First-principles data

- Mn3MoN (space group #221): r2SCAN + spin-orbit coupling MAE density -2.19 MJ/m³, magnetic anisotropy energy (MAE) -0.28 meV per magnetic atom
- PbKRbF6 (space group #163): r²SCAN formation energy relative to the convex hull 28 meV/atom, atomisation energy per atom 3.68 eV/atom, theoretical density 3.90 g/cm³, spin-orbit-corrected formation energy per atom -2.568 eV/atom
- β-Si3N4 (space group P63/m), In on Si's site: HSE06 (remark: further charges may be stable) acceptor level (-/0) above Ev 0.67 eV, acceptor level (-/0) below Ec 5.10 eV
- InNb3 (space group #63): r²SCAN electron occupation of the 4d subshell per niobium atom 4.2, occupied Nb 4d band centre relative to EF -1.78 eV, electron occupation of the 5s subshell per indium atom 1.0, occupied In 5s band centre relative to EF -6.45 eV, electron occupation of the 5p subshell per indium atom 2.3, occupied In 5p band centre relative to EF -2.55 eV
- RuPu3Cs2O12 (space group #12): r2SCAN shifted to the HSE06 gap calculated energy difference ΔE (absorption onset minus band gap) 0.24 eV, direct absorption onset at α = 10 μm⁻¹ 2.46 eV, linear absorption coefficient (direct transitions, 589 nm) 2.8 per μm, limiting efficiency of a 0.5-micrometre-thick solar cell based on the direct absorption spectrum 20.3 %
- stannic selenide (SnSe2) (space group #166), P = 1.5 GPa: r2SCAN+rVV10 lowest zone-center optical phonon frequency (negative if imaginary) 111.7 cm-1
- FeVB3 (space group #63): r²SCAN C11 453 GPa, C12 148 GPa, C13 140 GPa, C22 601 GPa, C23 130 GPa, C33 613 GPa
- ordered HgSe0.5Te0.5 (space group #24): TM calculated energy band gap 0.00 eV
- La4CO2S (space group #10): r²SCAN mean Bader basin volume V_Bader of La 21.4 Å3, mean Bader basin volume V_Bader of C 20.5 Å3, mean Bader basin volume V_Bader of O 15.1 Å3, mean Bader basin volume V_Bader of S 24.9 Å3
- Mo3CrZrTi (space group #160): PET-OMat-S (machine-learned potential) lowest zone-center optical phonon frequency (negative if imaginary) 162.9 cm-1
- CrTi3B4 (space group #166), keeping the Ti3CrC4 lattice: SCAN+rVV10 density of states within about 0.2 eV of the Fermi energy 0.322 states/eV per atom
- Ir3AcRa4O12 (space group #12): r²SCAN average partial charge on radium by Bader partitioning 1.65 e, average partial charge on actinium by Bader partitioning 2.22 e, average partial charge on iridium by Bader partitioning 1.74 e, average partial charge on oxygen by Bader partitioning -1.17 e
- CuAlGeS4 (space group I-4), Al on Ge's site: HSE06 (remark: further charges may be stable) acceptor level (-/0) above Ev 0.49 eV, acceptor level (-/0) below Ec 2.48 eV
- CuAu-I ordered In0.5Ga0.5As (space group #115), missing As atom, in the growth regime where the defect forms most readily: r2SCAN+rVV10 with HSE06 band edges defect formation enthalpy with the Fermi energy at midgap 1.73 eV
- CuNbGe (210) (space group #62): the study of adsorption in HSE06 (starting from r2SCAN's structures) H adsorption energy (HSE06) -0.602 eV, ΔE_ads(CO) at the HSE06 level -1.46 eV, HSE06 adsorption energy of H relative to that of CO 0.86 eV
- BiAl2Sb (space group #122), Mg substitutional on Al, in the growth regime where the defect forms most readily: r2SCAN+rVV10 with HSE06 band edges defect formation energy ΔHD,q (q = 0, EF = EV) 0.91 eV, defect formation energy ΔHD,q (q = -1, EF = EV) 0.94 eV
- film of I4/mmm In(001) on Fm-3m Cs2ZrCl6(100): r2SCAN+rVV10 shortest interatomic distance across the interface 3.51 Å, dipole potential step across the interface 0.550 eV
- TiRb2F4Cl2 (space group #12): SevenNet-0 (machine-learned potential) (remark: without LO-TO splitting) ω_max(Γ) 574 cm-1
- ZnMgSr (space group #14): r²SCAN Sr 4d partial density of states at the Fermi level per eV per Sr atom 0.90, Zn 3d partial density of states at the Fermi level per eV per Zn atom 0.005
- Ba3SbBO3 (space group P63/mmc), temperature: 300: HSE06 c-axis lattice thermal conductivity at 300 K from the Boltzmann transport equation with HSE06 1.49 W/(m·K)
- Zn8Au6Sc (space group #148): r²SCAN density of states at the Fermi energy 0.30 per eV per atom
- AgBS2 (space group I-42d): r²SCAN formation energy relative to the convex hull 44 meV/atom, atomisation energy per atom 4.07 eV/atom, theoretical density 4.70 g/cm³
- ReCuF6 (space group #9): r²SCAN electron density-of-states effective mass 14 mₑ, Nc at 300 K 1.4e+21 per cm³, energy distance to the next-lowest conduction band with the same spin orientation 0.00 eV, spin splitting between the conduction band edges 1.72 eV, hole effective mass 6.2 mₑ, density-of-states mass md* for holes 5.4 mₑ
- SnGa2GeS6 (space group #43): RPBE volume per atom 27.3 Å³/atom [experiment: volume 23.79 Å³/atom (298 K, diffraction)]
- Ru3Ir3W2 (space group #164), keeping the Nb2Ir3Ru3 lattice: SCAN density of states within about 0.4 eV of the Fermi energy 0.541 states/eV per atom
- Cr5B6 (101) (space group #65), nonmagnetic calculation: PBEsol workfunction 5.09 eV
- perovskite KNiF3 (space group Pm-3m): HSEsol modulus of elasticity in shear (isotropic) 47.6 GPa, aggregate Young's modulus 122 GPa, isotropic Poisson ratio ν 0.279, elastic stiffness constant C11 176 GPa, elastic stiffness constant C12 49.7 GPa, elastic stiffness constant C13 49.7 GPa [experiment: shear modulus 45.6 GPa (cubic perovskite, 298 K, Hill average of measured single-crystal elastic constants, ultrasonic pulse), Poisson's ratio 0.273 (perovskite, 298 K, Hill average of measured single-crystal constants, ultrasonic pulse)]
- Cu2ZnHfS4 (space group I-4): PET-OMat-S (machine-learned potential) formation energy per atom -0.80 eV/atom
- Si9C7 (space group #156), P = 4 GPa: LDA density of states within about 0.4 eV of the Fermi energy 0.213 states/eV per atom
- ZnPtNb2 (space group #47): r²SCAN mean Bader basin volume V_Bader of Nb 14.7 Å3, mean Bader basin volume V_Bader of Pt 20.5 Å3, mean Bader basin volume V_Bader of Zn 14.3 Å3
- C2/c ZnSiO3(100) on Ibam SiS2(100): r2SCAN+rVV10 work per unit area to separate the interface into two free surfaces 0.29 J/m2, shortest interatomic distance across the interface 2.40 Å, dipole potential step across the interface 1.34 eV
- GaPd2Pt2Fe4Si2Ge (space group #107): r²SCAN density of states within about 0.4 eV of the Fermi energy 0.535 states/eV per atom, spin polarisation near the Fermi level -59.26 %, largest single-site spin moment (m_max) 2.424 μ_B, ΔH_mix relative to Fe2PtPdSiGe (P4mm) and Fe2PtPdGaSi (P4mm) -0.408 meV/atom